Compound  Space group  Functional  Result  measured
SrMo5O8  P21/c  DFT-HSE06  theoretical smallest direct gap 0.72 eV; theoretical band-gap energy (incl. SOC) 0.71 eV; theoretical density 7.16 g/cc  -
GeS2  P-3m1  HSE06+D3  theoretical smallest direct gap 1.77 eV; theoretical density 4.04 g/cc; E_compound − E_competing phases 94 meV atom⁻¹  GeS2 (orthorhombic, Fdd2): density = 2.942 g/cm³ (287 K)
gamma-bismuth triborate  -  DFT-HSE06  theoretical smallest direct gap 5.11 eV; theoretical band-gap energy (incl. SOC) 4.37 eV; theoretical smallest direct gap including spin–orbit coupling (SOC) 4.37 eV  BiB3O6 (C2): band gap = 4.55 eV (single crystal)
monoclinic Ac2CeRb2O6  No. 12  DFT-HSE06  theoretical smallest direct gap 4.19 eV; theoretical band-gap energy (incl. SOC) 3.90 eV; theoretical smallest direct gap including spin–orbit coupling (SOC) 3.90 eV  -
RbKGeSe2S  C2/m  DFT-HSE06  theoretical smallest direct gap 2.83 eV; theoretical band-gap energy (incl. SOC) 2.72 eV  -
ZnTiO3  Cmc21  DFT-HSE06  theoretical smallest direct gap 4.14 eV; theoretical band-gap energy (incl. SOC) 4.06 eV  ZnTiO3 (R-3): band gap = 3.1 eV
C6H2Br2Cl3NO  P21/c  r2SCAN+rVV10  theoretical smallest direct gap 2.59 eV  -
orthorhombic AlCaRbTe3  No. 63  DFT-HSE06  theoretical smallest direct gap 1.97 eV; theoretical band-gap energy (incl. SOC) 1.81 eV; theoretical smallest direct gap including spin–orbit coupling (SOC) 1.81 eV  -
rhombohedral Pt2RbSe3  No. 166  DFT-HSE06  theoretical smallest direct gap 1.68 eV; theoretical band-gap energy (incl. SOC) 1.53 eV; theoretical smallest direct gap including spin–orbit coupling (SOC) 1.53 eV  -
rhombohedral In3O3N  No. 166  DFT-HSE06  theoretical smallest direct gap 1.41 eV; theoretical band-gap energy (incl. SOC) 1.40 eV; theoretical density 7.08 g/cc; E_compound − E_competing phases 71 meV atom⁻¹  -
orthorhombic ZnSr2Sb2  No. 72  DFT-HSE06  theoretical smallest direct gap 0.91 eV; theoretical band-gap energy (incl. SOC) 0.20 eV; theoretical smallest direct gap including spin–orbit coupling (SOC) 0.72 eV  -
α-Cu2P2O7  C2/c  DFT-HSE06  theoretical smallest direct gap 4.34 eV  -
monoclinic Zn(H2PO4)2·2H2O  No. 14  GW (G0W0@r2SCAN)  theoretical smallest direct gap 8.72 eV; QP renormalization factor Z_VBM 0.82; quasiparticle weight at the conduction band minimum 0.87; theoretical band-gap energy (incl. SOC) 8.65 eV; theoretical smallest direct gap including spin–orbit coupling (SOC) 8.72 eV  -
tetragonal Ag2BaO2  No. 141  GW (G0W0@r2SCAN)  theoretical smallest direct gap 3.27 eV; QP renormalization factor Z_VBM 0.74; quasiparticle weight at the conduction band minimum 0.81; theoretical band-gap energy (incl. SOC) 3.20 eV; theoretical smallest direct gap including spin–orbit coupling (SOC) 3.20 eV  -
ZnSn3O7  P-1  HSEsol  theoretical smallest direct gap 3.10 eV; theoretical band-gap energy (incl. SOC) 3.06 eV; theoretical density 6.94 g/cc; E_compound − E_competing phases 50 meV atom⁻¹  -
orthorhombic CrLi4O4  No. 63  DFT-HSE06  theoretical smallest direct gap 3.58 eV  -